Q: What does r²SCAN+rVV10 with HSE06 band edges give for Si on S's site in 2H-WS2 (P63/mmc)?
A: The emission width at 300 K (hole capture at charge -2) is 0.23 eV.

Q: What does HSE give for AlInCu2Se4 (I-4)?
A: The theoretical least direct gap is 1.47 eV and the theoretical band gap with spin-orbit coupling is 1.44 eV.

Task: estimate the r²SCAN result for Zr4AmLa3O14 (R-3m).
Answer: other spins edge below the valence band top 1.89 eV and other spins edge above the conduction band bottom 1.63 eV

Q: What does r²SCAN+rVV10 give for glassy Si0.55Al0.45O1.775 (remark: a learned potential made the glass)?
A: The density is 2.572 g/cm³, the Young's modulus is 87.500 GPa, the mean coordination of the cations is 4.164, the mean bond length is 1.701 Å and the formation energy is -3.027 eV/atom.

Q: What does r²SCAN give for Fe2MnSi (Fm-3m) (-1.5% (001) biaxial strain)?
A: The magnetic moment is 0.75 μB per atom.
Experiment gives unstrained Fe2MnSi (Fm-3m) a saturation moment per atom of 0.65 μB (magnetization).

Q: What does r²SCAN+U give for santarosaite (CuB2O4)?
A: The bulk modulus is 190 GPa.

Task: estimate the optB86b-vdW result for Ni3Ga (I4/mmm) (remark: doubtful: the average over energy may be far from the value at the Fermi level itself, and can even change the other way).
Answer: density of states within about 0.2 eV of the Fermi level 1.271 states/eV per atom

Task: estimate the r²SCAN result for HoSeO3F (P2_1/c).
Answer: mean on site force constant (Ho) 234 N/m, mean on site force constant (Se) 548 N/m, mean on site force constant (O) 227 N/m and mean on site force constant (F) 118 N/m

Q: What does r²SCAN with spin–orbit coupling give for electrons in Nb2SbO7F (Cmmm)?
A: The Seebeck coefficient at 900 K (doping 1e+18 per cm³) is -646 μV/K, the Seebeck coefficient at 900 K (doping 1e+19 per cm³) is -451 μV/K, the Seebeck coefficient at 900 K (doping 1e+20 per cm³) is -278 μV/K and the Seebeck coefficient at 900 K (doping 1e+21 per cm³) is -138 μV/K.

Task: estimate the r²SCAN+rVV10 result for MgSb2F12 (C2).
Answer: highest phonon frequency 733 cm-1, highest longitudinal phonon frequency at gamma 733 cm-1, mean phonon frequency 322 cm-1, Debye temperature of the mean phonon frequency 617 K, widest phonon gap 81 cm-1 and zero point energy 59.8 meV/atom

Q: What does r²SCAN+U give for InNiNaCl6 (P-31c)?
A: The electron effective mass is 32.00 electron masses.

Task: estimate the GGA-PBEsol result for a (110)-oriented surface of CuPdSr2As4 (Amm2) (7.9-Å-thick slab).
Answer: surface energy 0.81 J/m²

Q: What does r²SCAN give for Ag5Sr (P6/mmm)?
A: The vibrational free energy (50 K) is 17 meV/atom, the vibrational free energy (100 K) is 9 meV/atom, the vibrational free energy (200 K) is -21 meV/atom, the vibrational free energy (298 K) is -64 meV/atom, the vibrational free energy (600 K) is -238 meV/atom and the vibrational free energy (1000 K) is -529 meV/atom.

Task: estimate the r²SCAN+rVV10 result for PtC10N2H8Cl2F2 (P-1).
Answer: field gradient Vzz (N) -3.76 ×10²¹ V/m², field gradient's asymmetry (N) 0.07, quadrupole coupling size (N) 1.86 MHz, highest NQR line (N) 1.43 MHz, field gradient Vzz (Cl) 20.9 ×10²¹ V/m² and field gradient's asymmetry (Cl) 0.12

Q: What does r²SCAN give for Hf6NiAl2 (P-62m)?
A: The formation energy is -0.37 eV per atom.

Task: estimate the GGA-PBEsol result for CdBe4S5 (P3m1).
Answer: hole mass (harmonic mean over directions) 0.730 m_e

Task: estimate the HSE result for CrZnF6 (R-3) (remark: without LO-TO splitting).
Answer: highest zone-center phonon 670 cm⁻¹

Q: What does r²SCAN give for W14VTa (Cmmm)?
A: The states at the Fermi level per eV per atom of its element (Ta 5d) is 0.23, the states at the Fermi level per eV per atom of its element (V 3d) is 0.47 and the states at the Fermi level per eV per atom of its element (W 5d) is 0.28.

Task: estimate the HSE result for RhNi8Se8 (Fm-3m).
Answer: theoretical band gap 0.00 eV

Q: What does r²SCAN give for Ga2Zn3Cu4 (R-3m)?
A: The density is 7.98 g/cm³, the energy above competing phases is 23 meV/atom, the cohesive energy is 2.95 eV/atom and the states at Fermi level is 0.25 per eV per atom.

Task: estimate the r²SCAN result for antiperovskite InTi3C (Pm-3m).
Answer: elastic constant (C11) 310 GPa, elastic constant (C12) 80.7 GPa and elastic constant (C44) 88.7 GPa

Q: What does r²SCAN give for ScPd14Cu (P4/mmm)?
A: The mean Bader basin volume (Sc) is 9.4 Å³, the mean Bader basin volume (Pd) is 15.6 Å³ and the mean Bader basin volume (Cu) is 11.4 Å³.

Q: What does r²SCAN give for AlTa2Hf4C5 (P6_3/mmc)?
A: The formation energy is -0.92 eV per atom.

Q: What does r²SCAN+rVV10 give for Ag3Te2 (P4mm)?
A: The states at the Fermi level is 0.43 per eV per atom.

Q: What does r²SCAN with HSE06 band edges give for an oxygen-site vacancy in TiZrCa2Si2O10 (P-1) (2i position, fractional coordinates 0.27, 0.39, 0.11) (remark: further charges may be stable)?
A: The zero phonon line (hole capture at charge +1) is 3.79 eV, the relaxation energy (hole capture at charge +1) is 1.09 eV, the mean phonon energy (hole capture at charge +1) is 85 meV, the lower bound on the Huang Rhys factor (hole capture at charge +1) is 12.8, the classical barrier to nonradiative capture (hole capture at charge +1) is 1.66 eV and the emission peak if radiative (hole capture at charge +1) is 2.70 eV.

Task: estimate the r²SCAN result for Ga4CdP4S (R3m) (remark: signs depend on the cell's orientation).
Answer: electrons' part of the Pockels coefficient (r33) -2.79 pm/V, electrons' part of the Pockels coefficient (r22) 1.75 pm/V, electrons' part of the Pockels coefficient (r51) 1.24 pm/V and electrons' part of the Pockels coefficient (r13) 1.23 pm/V

Task: estimate the r²SCAN+rVV10 result for Fm-3m NbN(100) on P-6m2 WN(10-10).
Answer: work of separation 2.40 J/m², shortest distance across 2.14 Å and contact potential -2.17 eV

Q: What does r²SCAN give for LaSrSi3 (Cmcm)?
A: The quadrupole coupling size (La) is 4.86 MHz and the highest NQR line (La) is 1.01 MHz.

Task: estimate the GGA-PBEsol result for TaSrN2 (R-3m).
Answer: resistivity times mean free path, ρλ (in the basal plane) 10.34 10⁻¹⁶ Ω m² and resistivity times mean free path, ρλ (along c) 16.71 10⁻¹⁶ Ω m²

Q: What does r²SCAN give for non-crystalline Fe0.68Co0.19Y0.13 (remark: a learned potential made the glass)?
A: The density is 7.103 g/cm³ and the formation energy is 0.081 eV/atom.

Task: estimate the r²SCAN+rVV10 result for formic acid (CH2O2) (Pna21).
Answer: bulk over shear modulus 1.74, longitudinal sound speed 3.77 km/s, transverse sound speed 2.15 km/s, mean sound speed 2.39 km/s, Debye temperature 341 K and minimum lattice thermal conductivity 1.0 W/(m K)

Q: What does r²SCAN give for a (10-10)-oriented surface of ZnMgY (P-62m) (top layer Y, then Zn)?
A: The tensile surface stress averaged over directions is 0.2 N/m.